[r2SCAN+U] brownmillerite Ca2FeGaO5, (001) slab, top layer 2 O, then O, from the bulk band edges: surface electron affinity = 3.42 eV
[DFT-r2SCAN] LuFe4Ge2 in P42/mnm: average Bader charge of Lu = 1.61 e, average Bader charge of Fe = 0.06 e, average Bader charge of Ge = -0.92 e
[DFT-PBEsol] Zr2CoPtCu2Al2 in No. 115 (remark: without LO-TO splitting): highest-frequency Γ mode without LO–TO splitting = 294 cm^-1
[DFT-r2SCAN] T2-MgAl2C2 in No. 164, T = 300 K: phonon frequency below which 50% of the heat is carried for a grain size of 100 nm = 190 cm^-1, phonon frequency below which 90% of the heat is carried for a grain size of 100 nm = 423 cm^-1
[DFT-PBEsol] Pd7Cd in No. 225, uniaxially strained by -2.4% along [110]: min. optical phonon freq. at Γ (imag. as negative) = 91.89 cm^-1
[DFT-r2SCAN] Na2BaSi4 in No. 46: elastic modulus c44 = 19.1 GPa, elastic modulus c55 = 15.5 GPa, elastic modulus c66 = 20.7 GPa
[HSE06 + spin-orbit coupling] SrInAsO in No. 186, electron transport: maximum S²σ/τ at 300 K = 1.7 ×10¹⁰ W/(m K² s), maximum S²σ/τ at 600 K = 5.7 ×10¹⁰ W/(m K² s), maximum S²σ/τ at 900 K = 12 ×10¹⁰ W/(m K² s)
[r2SCAN+rVV10] C8H9F8N4NiP in No. 15: nickel electric field gradient (Vzz) = 7.66 ×10²¹ V/m², η of the EFG at Ni = 0.05, absolute value of the nuclear quadrupole coupling constant of nickel = 30.0 MHz, position of the highest-frequency peak in the nickel NQR spectrum = 15.0 MHz, phosphorus electric field gradient (Vzz) = -0.78 ×10²¹ V/m², η of the EFG at P = 0.82
[r2SCAN+rVV10] Mg3Sb2 in No. 43: mh* along b = 0.53 m0, hole effective mass along a = 0.56 m0, hole mass parallel to the c-axis = 2.2 m0 [experiment: Mg3Sb2 (P-3m1): hole mass 0.9 m_e (single crystal, in the basal plane, 20 K, ARPES band curvature along Gamma-K), hole mass 0.16 m_e (single crystal, along c, 20 K, ARPES band curvature along Gamma-A)]
[r2SCAN+U+rVV10] CsTlFe2Br8 in No. 2: me* = 24.00 m0
[r2SCAN+rVV10] Pu3SeBr7 in No. 156: computed Eg^dir = 0.91 eV, computed E_gap with SO coupling = 0.76 eV
[DFT-r2SCAN] Mn2CoPo3 in No. 119: V/N = 32.8 Å³/atom
[r2SCAN with HSE06 band edges] Hf2ON2 in No. 1, H_i, under the most favorable growth conditions for the defect: defect formation energy of the +1 charge state for EF at the valence band edge = -1.00 eV, defect formation energy of the -1 charge state for EF at the valence band edge = 3.21 eV
[DFT-r2SCAN] YThPd6 in No. 123: ρ × λ (worst axis) = 38.6 ×10⁻¹⁶ Ω m²
[r2SCAN+rVV10] La7CoBr12 in No. 148: energy offset ΔE to the next same-spin valence band = 0.21 eV
[DFT-r2SCAN] SrPdAl3 in No. 107, (100) slab, t_film = 10.8 Å: E_vac − EF = 3.77 eV
[MN12-L] β-AgBiSe2: strong-absorption onset (α = 10 μm⁻¹) = 1.608 eV, reflectance (589 nm) = 55.80 %, n(589 nm) = 6.290, k (589 nm) = 1.942, n(193 nm) = 1.120, k (193 nm) = 1.520
[r2SCAN+rVV10] amorphous Zn35.6In6Si4.6O53.8 (remark: a learned potential made the glass; this method failed its lab check; its conductivities tend to be low): κAF(100 K) = 0.437 W m-1 K-1, κAF(150 K) = 0.549 W m-1 K-1, κAF(200 K) = 0.623 W m-1 K-1, κAF(250 K) = 0.672 W m-1 K-1, κAF(400 K) = 0.746 W m-1 K-1, κAF(500 K) = 0.768 W m-1 K-1
[r2SCAN+rVV10 shifted to the HSE06 gap] Na2HgSnSe4 in No. 82: n∞ = 2.37, clamped-ion dielectric permittivity ε(∞) = 5.63, n(589 nm) = 2.68, double refraction at long wavelengths = 0.079, birefringence at 589 nm = 0.010, direct absorption onset at α = 1 μm⁻¹ = 2.02 eV
[DFT-r2SCAN] LiCaLaWO6 in P21: shear modulus = 55 GPa, Young's modulus (Y) = 142 GPa
[DFT-r2SCAN] Cu2CoSn3S8 in R-3m: Fermi-level density of states g(EF) in the presence of SOC = 0.24 per eV per atom
[DFT (LDA)] CsVCl6 in No. 216: me* = 1.23 m0
[DFT-r2SCAN] Ga5Sb3N7As in No. 156, constrained to the Ga5Al3N7As lattice: computed band gap = 0.00 eV
[DFT-r2SCAN] double perovskite Sr2LuRuO6, T = 300 K: κph = 3.4 W m-1 K-1, monoisotopic lattice thermal conductivity = 3.4 W m-1 K-1, lattice thermal conductivity at a grain size of 100 nm = 2.5 W m-1 K-1, lattice contribution to the thermal diffusivity = 1.3 mm²/s, volumetric heat capacity at constant volume = 2.53 MJ/(m³ K), specific-heat-weighted anharmonic phonon linewidth in percent of frequency = 2.7
[DFT-r2SCAN] La2Nb2O5S2 in No. 139: 5d-projected electron count per La site in the occupied bands = 1.3, band center ε_5d − EF of occupied La states = -5.18 eV, 4f-projected electron count per La site in the occupied bands = 0.2, band center ε_4f − EF of occupied La states = -4.05 eV, 4d-projected electron count per Nb site in the occupied bands = 2.9, band center ε_4d − EF of occupied Nb states = -5.21 eV
[r2SCAN+rVV10] SrAsS3 in No. 1: compression modulus = 26 GPa
[DFT-r2SCAN] CaPbHgO2Cl2 in No. 8: elastic-constant Debye temperature TD = 205.3 K
[r2SCAN+rVV10] BaTb2S4 in No. 62: one-dimensional r.m.s. amplitude of vibration of barium atoms at 0 K = 0.038 Å, one-dimensional r.m.s. amplitude of vibration of terbium atoms at 0 K = 0.035 Å, one-dimensional r.m.s. amplitude of vibration of sulfur atoms at 0 K = 0.052 Å
[G0W0@PBEsol] Fe4CoNi in No. 156: electron lifetime at 2 eV (G0W0 on PBEsol) = 2.9 fs, electron IMFP at 2 eV from PBEsol-based G0W0 = 1.0 nm, electron IMFP at 5 eV from PBEsol-based G0W0 = 1.1 nm, quasihole lifetime at 2 eV from one-shot GW on top of PBEsol = 3.8 fs, hole IMFP at 2 eV from PBEsol-based G0W0 = 0.5 nm, majority/minority spin ratio of the hot-electron mean free path at 2 eV from one-shot GW on top of PBEsol = 32.2
[DFT-r2SCAN] Y6RuZn5 in No. 65: real part of the dielectric constant at a wavelength of 633 nm = 3.1, dielectric loss factor ε″ at 633 nm wavelength = 16
[DFT-r2SCAN] Mg4RuPtGe2 in No. 187: Drude plasma frequency = 4.62 eV, rms band velocity at the Fermi level = 8.37 ×10⁵ m/s, product of resistivity and mean free path = 20.3 ×10⁻¹⁶ Ω m², smallest principal plasma frequency = 0.53 eV, ħω_p (max) = 5.65 eV, electrical resistivity times electron mean free path (ρ·λ) for transport along the best axis = 13.6 ×10⁻¹⁶ Ω m²
[r2SCAN+U] SrBiFeO4 in P21/m: me* = 1.60 m0